With r2SCAN+rVV10, we obtain for triclinic C8H26O4Pt2 [P-1] a DOS effective mass m_d* of the conduction band of 3.6 m₀, an effective conduction band density of states (300 K) of 1.7e+20 cm⁻³, an energy distance from the lowest conduction band to the next of 0.04 eV, a hole effective mass of 39 m₀, a hole density-of-states effective mass of 10 m₀ and an effective density of states in the valence band at room temperature of 8.3e+20 cm⁻³.
With r²SCAN, we obtain for hexagonal Ba5(AsO4)3Cl [P63/m] a 1D u_rms(Ba) at 0 K of 0.038 Å, a 1D u_rms(As) at 0 K of 0.038 Å, a 1D u_rms(O) at 0 K of 0.067 Å and a 1D u_rms(Cl) at 0 K of 0.060 Å.
With r2SCAN+rVV10, we obtain for triclinic C7H5CuN5O3 [P-1] an elastic modulus c44 of 10.5 GPa, an elastic modulus c55 of 14.1 GPa, an elastic modulus c66 of 17.1 GPa, an elastic modulus c14 of -4.7 GPa, an elastic modulus c15 of -12.8 GPa and an elastic modulus c16 of 2.2 GPa.
With HSE, we obtain for AgCuAl2Se2Te2 [C2] a calculated VBM–CBM gap of 1.95 eV.
With r²SCAN, we obtain for NaYb(CO3)F2 [Pnma] an opposite-spin valence band edge below the VBM of 0.14 eV and an opposite-spin conduction band edge above the CBM of 5.20 eV.
With r2SCAN with HSE06 band edges, we obtain for H_{i} in cubic In3GaO6 [Ia-3] a (+/0) donor level above the valence band of 2.72 eV and a (+/0) donor level below the conduction band of 0.02 eV.
Calculations on hexagonal ThRhSn [P-62m] with r2SCAN with the coupling to phonons yield a r2SCAN Sommerfeld coefficient of 1.93 mJ/(mol K²).
With r²SCAN, we obtain for tetragonal La2Ir4BiSb3 [P-4m2] an ω_p of 3.46 eV, an RMS Fermi velocity of 4.26 ×10⁵ m/s, a ρλ of 18.6 ×10⁻¹⁶ Ω m², a lowest plasma frequency ω_p of 2.71 eV, an ω_p,max of 3.79 eV and a ρ × λ (best axis) of 15.9 ×10⁻¹⁶ Ω m².
Calculations on hexagonal ScPdSi [P-6m2] with r²SCAN yield a calculated VBM–CBM gap of 0.00 eV. Measurements on ScPdSi (Pnma) find a band gap of 0 eV (a metal, no gap).
Calculations on cristobalite-type BPO4 (T = 300 K) with r²SCAN yield an upper cut-off frequency enclosing 50% of the integrated spectral thermal conductivity κ(ω) for 100 nm grains of 172 cm-1 and an upper cut-off frequency enclosing 90% of the integrated spectral thermal conductivity κ(ω) for 100 nm grains of 347 cm-1.
Calculations on trigonal BaCa2Cd6P6 [P-31m] with r2SCAN, averaged at 300 K, over all directions yield an avg. m_h* of 0.42 m₀.
With r2SCAN+rVV10, we obtain for C14H19N [P-1] an EFG V_zz (N) of -10.7 ×10²¹ V/m², a N quadrupolar asymmetry parameter η_Q of 0.18, a magnitude of the N quadrupole coupling constant of 5.29 MHz and a max. NQR freq. (N) of 4.21 MHz.
Calculations on cubic LiRhNiIn [F-43m] with r²SCAN yield a min. optical phonon freq. at Γ (imag. as negative) of 161.1 cm-1.
Calculations on monoclinic Ag5SbTe4 [C2/m] with r2SCAN+rVV10 yield an elastic modulus c11 of 79.4 GPa, an elastic modulus c12 of 54.8 GPa, an elastic modulus c13 of 49.1 GPa, an elastic modulus c22 of 85.0 GPa, an elastic modulus c23 of 34.0 GPa and an elastic modulus c33 of 54.7 GPa.
With GGA-PBEsol, we obtain for TaW3Mo3Al [R3] a min. optical phonon freq. at Γ (imag. as negative) of 102.5 cm-1, a phonon-limited in-plane resistivity ρ_ab at room temperature of 45.97 uOhm cm, a phonon-limited electrical resistivity ρ_c at room temperature of 45.94 uOhm cm, an EPC constant λ of 0.787 and an average distance an electron travels between collisions at room temperature of 2.583 nm.
Calculations on monoclinic CdOsBr6 [C2/m] with r2SCAN+rVV10 yield an EFG V_zz (Cd) of 16.6 ×10²¹ V/m² and a Cd quadrupolar asymmetry parameter η_Q of 0.32.
With Boltzmann equation in PET-MAD, on a structure that the potential relaxed and DFT didn't, we obtain for monoclinic Be7SiN6 [Cm] (temperature: 300) an orientationally averaged κ_ph at room temperature from the BTE with MLIP force constants of 21.14 W/(m K), a highest principal lattice thermal conductivity at room temperature from the Peierls–Boltzmann equation with a machine-learned force field of 23.81 W/(m K), a MLIP-BTE phonon thermal conductivity at room temperature, minimised over all directions of 17.86 W/(m K), a MLIP-based Boltzmann-transport lattice thermal conductivity anisotropy (highest/lowest direction) at room temperature of 1.33, a MLIP-BTE average κ_lat at room temperature with no isotope scattering of 21.18 W/(m K) and an average fractional linewidth Γ/ω at room temperature from the phonon BTE with an ML potential of 1.01 %.
Calculations on holes in ZnO [P63mc] with HSE06+SOC yield a peak relaxation-time-normalized power factor at room temperature of 14 ×10¹⁰ W/(m K² s), a peak relaxation-time-normalized power factor at 600 K of 36 ×10¹⁰ W/(m K² s) and a peak relaxation-time-normalized power factor at 900 K of 56 ×10¹⁰ W/(m K² s).
Calculations on orthorhombic Cs2KNaS2 [Ibam] with HSE yield a calculated direct gap E_g^dir of 3.55 eV and a calculated band gap with SOC of 3.50 eV.
Calculations on monoclinic Sc2V4O9 [P2/c] with r2SCAN+U yield an E_above_hull of 36 meV atom⁻¹ and a theoretical density of 4.54 g/cm³.
With GGA-PBEsol, we obtain for tetragonal YCu4Zn2 [I4/mmm] a density of states within about 0.2 eV of the Fermi energy of 0.467 states/eV per atom, an arithmetic mean of the Voigt and Reuss shear moduli of 42.07 GPa, a modulus of elasticity (Hill average) of 112.7 GPa, an elastic modulus C11 of 174.4 GPa, an elastic modulus C12 of 108.1 GPa and an elastic modulus C13 of 68.32 GPa.
With LDA (VWN), we obtain for trigonal MgIr2Sn2 [P-3m1] (-0.75% biaxial strain parallel to (11-20)) a density of states within about 0.2 eV of the Fermi energy of 0.413 states/eV per atom.
With r2SCAN+rVV10, we obtain for triclinic C9H9N3O2 [P-1] an elastic modulus c24 of -1.4 GPa, an elastic modulus c25 of -0.1 GPa, an elastic modulus c26 of 1.4 GPa, an elastic modulus c34 of 6.9 GPa, an elastic modulus c35 of 0.5 GPa and an elastic modulus c36 of 0.3 GPa.
Calculations on orthorhombic Li2Ga2GeS6 [Fdd2] with r²SCAN yield a magnitude of the Ga quadrupole coupling constant of 13.8 MHz, a max. NQR freq. (Ga) of 7.85 MHz, an EFG V_zz (Ge) of -2.77 ×10²¹ V/m², a Ge quadrupolar asymmetry parameter η_Q of 0.12, a magnitude of the Ge quadrupole coupling constant of 13.1 MHz and a max. NQR freq. (Ge) of 2.18 MHz.